Simulation summary

Crystal & Symmetry & System & Method & Remark & Result & lab value \\
\hline
K(110)/Ti$_{5}$Si$_{3}$(10$\bar{1}$0) (Mn5Si3 type) stack & - & - & r2SCAN+rVV10 & - & work of separation 1.09 J m⁻²; work of adhesion (capped at twice the metal surface energy) 0.26 J m⁻²; contact angle 0 °; film–substrate separation 2.52 Å & - \\
Mg in Au at 900 K & - & - & r2SCAN & - & free energy of solute segregation to grain boundaries -0.176 eV; grain boundary segregation energy for the lowest-energy site -0.086 eV; volume change per solute atom -0.884 Å^3 & - \\
monoclinic BeCu$_{2}$Br$_{3}$Cl & No. 8 & - & PBEsol & - & static dielectric constant 6.0 & - \\
tetragonal Ta$_{4}$Pd & No. 87 & P = 5 GPa & PBEsol & - & mean atomic volume 16.7 Å3/atom & - \\
TbFe5P3 & Pnma & - & r2SCAN & - & formation energy from the elements -0.63 eV/atom & - \\
orthorhombic Y$_{3}$Au$_{2}$Ga$_{9}$ & No. 71 & - & r2SCAN & - & density of states at the Fermi level 0.28 per eV per atom & - \\
Sn3GeO8 & Immm & interstitial O & r2SCAN, against HSE06's band edges & - & donor transition level below the conduction band minimum 2.07 eV; depth ΔE of the deepest defect level from the closer of E$_{c}$ and E$_{v}$ 0.80 eV & - \\
CaMgAu & P4/nmm & - & r2SCAN & - & average Bader volume of Ca 15.7 Å^3; average Bader volume of Mg 7.8 Å^3; average Bader volume of Au 48.2 Å^3 & - \\
cubic TiTc$_{2}$Si & No. 225 & spin-orbit: if heavy & r2SCAN with the coupling to phonons & - & Sommerfeld constant from r2SCAN with any spin-orbit coupling correction included 15.05 mJ/(mol K²) & - \\
orthorhombic NiRuSi & No. 62 & 99Ru Mössbauer spectrum & r2SCAN & - & Ru isomer shift relative to Ru metal -0.51 mm/s; quadrupole coupling eQV_zz at the Ru site 0.28 mm/s; V$_{zz}$(Ru) 3.65 ×10²¹ V/m²; EFG asymmetry parameter η at the Ru site 0.73 & - \\
TiTcO4 & I41md & - & r2SCAN+U & - & formation energy from the elements -2.53 eV/atom & - \\
rhombohedral IrCo$_{4}$Ni$_{2}$ & No. 160 & - & r2SCAN & - & unit-cell edge length a 2.551 Å; lattice parameter c 42.69 Å; density 11.29 g/cm³; average nearest-neighbour interatomic distance 2.470 Å; min. Co–1NN distance 2.445 Å; longest Co bond length in the first coordination shell 2.626 Å & - \\
cubic MgNi$_{3}$N & No. 221 & - & r2SCAN & - & R(450 nm) 47 %; R(550 nm) 36 %; R(633 nm) 42 %; R(650 nm) 43 % & - \\
hexagonal AlN (aluminum nitride) & No. 186 & - & r2SCAN & without LO-TO splitting & highest phonon wavenumber at q = 0 (without LO–TO splitting) 831 cm⁻¹ & AlN (F-43m): highest zone-centre phonon 646 cm⁻¹ (film, infrared spectroscopic ellipsometry) \\
monoclinic gallium oxide & - & v$_\text{Ga}$–F$_\text{O}$ & HSE06 & - & total magnetization for charge state q = 0 2 μB; total magnetization for charge state q = -1 1 μB; total magnetization for charge state q = -2 0 μB & - \\
Zr12Co6Sb & Im-3 & - & r2SCAN & - & mean atomic volume 19.3 Å3/atom & - \\
orthorhombic GeAs$_{2}$Te$_{4}$ & No. 62 & - & r2SCAN+rVV10 & - & 4p orbital population per As atom (occupied states) 3.0; barycentre of the filled part of the As 4p band referenced to the valence band edge E$_{v}$ -4.02 eV; 5s orbital population per Te atom (occupied states) 1.9; barycentre of the filled part of the Te 5s band referenced to the valence band edge E$_{v}$ -11.05 eV; 5p orbital population per Te atom (occupied states) 4.1; barycentre of the filled part of the Te 5p band referenced to the valence band edge E$_{v}$ -2.69 eV & - \\
hexagonal Co$_{6}$Sn$_{5}$B$_{2}$ & No. 189 & - & r2SCAN & - & 3d orbital population per Co atom (occupied states) 8.0; centroid of the occupied Co 3d PDOS (E$_{F}$ = 0) -1.90 eV; 5s orbital population per Sn atom (occupied states) 1.4; centroid of the occupied Sn 5s PDOS (E$_{F}$ = 0) -7.73 eV; 5p orbital population per Sn atom (occupied states) 2.6; centroid of the occupied Sn 5p PDOS (E$_{F}$ = 0) -4.09 eV & - \\
orthorhombic Sc$_{2}$MoRu$_{3}$ & No. 65 & - & r2SCAN & - & bulk elastic modulus 188 GPa & - \\
tetragonal BaRhAgSb$_{2}$ & No. 129 & - & r2SCAN+rVV10 & metallic, and in good metals electrons carry most of the heat & ratio of bulk modulus to shear modulus 2.25; v$_{l}$ 3.95 km s⁻¹; v$_{t}$ 2.09 km s⁻¹; average speed of sound 2.33 km s⁻¹; θ$_{D}$ 239 K; minimum phonon thermal conductivity 0.53 W m-1 K-1 & - \\
tetragonal Ti$_{2}$ZnSn & No. 119 & - & HSE06 & - & lowest optical phonon frequency at Γ (imaginary shown as negative) 120.1 cm⁻¹ & - \\
Eu2ClF3 & P-4m2 & - & r2SCAN & - & m(Eu) 6.79 μB & - \\
NaCl-type erbium arsenide & - & - & r2SCAN & - & real part ε$_{1}$ of the complex permittivity for 633 nm light 8.2; imaginary part of the dielectric function at 633 nm 11 & - \\
monoclinic MgCo$_{4}$O$_{8}$ & No. 12 & - & r2SCAN+U & - & electron m* (∥ a) 3.9 m0; m$_{e}$* along b 4.5 m0 & - \\